First-principles data

Na2Sc2Bi2O (space group I4/mmm) | r2SCAN | unscreened plasma frequency 0.85 eV | vF,rms 3.71 ×10⁵ m/s | λ × ρ0 275 ×10⁻¹⁶ Ω m² | smallest principal plasma frequency 0.64 eV | ħω_p (max) 0.94 eV | product of resistivity and electron mean free path along the most favourable axis 231 ×10⁻¹⁶ Ω m²
orthorhombic Ta4RhC2 (space group Cmcm, no. 63) | r2SCAN | total DOS at the Fermi energy calculated with SOC 0.46 per eV per atom | SOC-corrected cohesive energy 7.84 eV per atom
Ca3GaAlSn2 (space group Imm2) | r2SCAN | per-atom electron population of the occupied Ga(4s) states 1.2 | gallium 4s band centre (filled states only, Fermi level at zero) -7.00 eV | per-atom electron population of the occupied Ga(4p) states 2.7 | gallium 4p band centre (filled states only, Fermi level at zero) -2.71 eV | per-atom electron population of the occupied Al(3p) states 2.6 | aluminum 3p band centre (filled states only, Fermi level at zero) -2.88 eV
demicheleite-(Br) (BiSBr) | AM05 (remark: it relaxed far from the starting structure) | mean atomic volume 30.8 Å^3/atom; vs experiment: volume 26.00 Å³/atom (diffraction)
GaAlO3 (space group Pna21) | HSE06 | calculated Eg (direct) 5.45 eV; vs experiment: GaAlO3 (alloy, R-3c): band gap 6.45 eV (film, XPS energy-loss onset)
interface of AlN with In0.0625Al0.625Ga0.3125N on a (0001) AlN substrate | HSE06 + spin-orbit coupling | conduction-band offset (In0.0625Al0.625Ga0.3125N minus AlN) -0.904 eV | calculated band gap Eg of AlN 5.636 eV | calculated band gap Eg of In0.0625Al0.625Ga0.3125N 4.305 eV
cubic BaF2 (space group Fm-3m, no. 225) | revM06 | calculated band gap Eg 10.31 eV; vs experiment: band gap 11.0 eV (cubic fluorite)
monoclinic Na2YIO6 (space group P2_1/c, no. 14) | HSE06 | calculated band gap Eg 4.67 eV
orthorhombic Ba(NH3)(BH4)2 (space group Pnma, no. 62), CB electrons | r²SCAN + spin-orbit coupling | highest power factor normalised by the relaxation time at 300 K 14 ×10¹⁰ W/(m K² s) | highest power factor normalised by the relaxation time at 900 K 18 ×10¹⁰ W/(m K² s)
monoclinic NiScO3 (space group P2_1/c, no. 14) | r2SCAN | E_form -2.45 eV per atom
tetragonal MgScTa (space group I4mm, no. 107), same cell size and shape as MgScZr | r2SCAN | mean distance to the closest neighbouring atom 3.066 Å | ⟨dNN⟩ (Ta site, 12-fold coordination) 3.137 Å
monoclinic CaHf2Zr3N6 (space group C2/m, no. 12) | r2SCAN | stiffness matrix element C46 -11.3 GPa
a-CaO–Al2O3–BaO–Y2O3–B2O3–MgO (50.4 mol% CaO, 27.3 mol% Al2O3, 9.2 mol% BaO, 2.2 mol% Y2O3, 4.8 mol% B2O3, 6.2 mol% MgO) | r²SCAN+rVV10 (remark: a learned potential made the glass; this method failed its lab check; its conductivities tend to be low) | 100 K thermal conductivity by the Allen-Feldman (AF) method 0.459 W m-1 K-1 | 150 K thermal conductivity by the Allen-Feldman (AF) method 0.642 W m-1 K-1 | 200 K thermal conductivity by the Allen-Feldman (AF) method 0.762 W m-1 K-1 | 250 K thermal conductivity by the Allen-Feldman (AF) method 0.841 W m-1 K-1 | 400 K thermal conductivity by the Allen-Feldman (AF) method 0.963 W m-1 K-1 | 500 K thermal conductivity by the Allen-Feldman (AF) method 1.00 W m-1 K-1
triclinic La4MgRu2 (space group P1, no. 1) | r2SCAN | dNN(La–Ru) 2.55 Å | dNN(Mg–Ru) 2.69 Å
C14 HfMn2 (space group P63/mmc) | r²SCAN+D3 | a-axis length 5.122 Å | c lattice constant 8.210 Å; vs experiment: a = 5.007, c = 8.237 Å (MgZn2 type (C14))
Cu2CdSnTeSe3 (space group Cm), holes | r²SCAN + spin-orbit coupling (remark: The undoped crystal's own electrons and holes change the coefficient by 10 μV/K or more up to 10¹⁹ per cm³ at 300 K, up to 10²⁰ at 600 K and up to 10²⁰ at 900 K, and the second set's often at heavier doping and lower temperature too. Those values, of which some even have their sign reversed, hang on the gap, and on giving electrons and holes the same relaxation time. r2SCAN usually makes a gap too narrow. HSE06 gives these bands a gap of 0.53 eV) | maximum power factor divided by relaxation time at 300 K with a Seebeck coefficient magnitude of at least 100 μV/K 6.6 ×10¹⁰ W/(m K² s)